Computed values

CaScAlSiO6 (C2), at 600 K / DFT (r2SCAN) / κph ∥ a 3.0 W/(m K) / κL along b 2.9 W/(m K) / κL along c 4.2 W/(m K)
FeO (P21/c) / r2SCAN+U / maximum local magnetic moment 3.30 μB / magnetization 0.00 T / energy advantage of parallel spin alignment over the best alternative arrangement -81.6 meV per magnetic atom [lab value: FeO (Fm-3m): ordered moment = 4.03 μB (for Fe, for the composition Fe₀.₉₉O, at 8 K, by neutron diffraction, on a powder)]
MgNb2O4 (Pnnm), without spin polarization / DFT (r2SCAN) / crystallographic density Dx 5.83 g cm⁻³ / cohesive energy Ec 6.46 eV/atom
Cu2In2SiS6 (Cc) / hybrid DFT (HSE06) / electronic part of the relative permittivity (εel) 6.35 / refractive index n 2.52 / Δn 0.072 / sub-gap reflectivity R 0.186 / αe 35.0 Å³ per formula unit
Na2BaO (P4/nmm) / DFT (r2SCAN) / shear modulus of elasticity 11 GPa / Young's modulus (Y) 28 GPa
elpasolite cesium lithium yttrium chloride (Fm-3m) / r2SCAN+rVV10 / highest phonon frequency ω_max 308 cm^-1 / maximum longitudinal phonon frequency at the Gamma point 306 cm^-1 / first moment of the normalized phonon density of states 136 cm^-1 / Debye temperature from the mean phonon frequency 261 K / maximum phonon gap 61 cm^-1 / ZPE 25.3 meV atom⁻¹
MnFe3PtPd (Pmm2) / PET-OMat-S (machine-learned potential) (remark: without LO-TO splitting) / highest optical phonon frequency at Γ 252 cm^-1
Y2AgZn16 (R3m) / DFT (r2SCAN) / DOS at EF 0.27 per eV per atom
Rb2HgBi (Cmcm) / DFT (r2SCAN) / min. optical phonon freq. at Γ (imag. as negative) -43.17 cm^-1
In3GaAs2Bi2 (Pmm2) / DFT-PBEsol / volume 31 Å³ per atom
Ni2RhAl (P4/mmm) / DFT (LDA) / calculated E_gap 0.0 eV
FePt3 (Pmmn) / DFT (r2SCAN) / elastic stiffness constant C44 59.5 GPa / elastic stiffness constant C55 46.1 GPa / elastic stiffness constant C66 63.5 GPa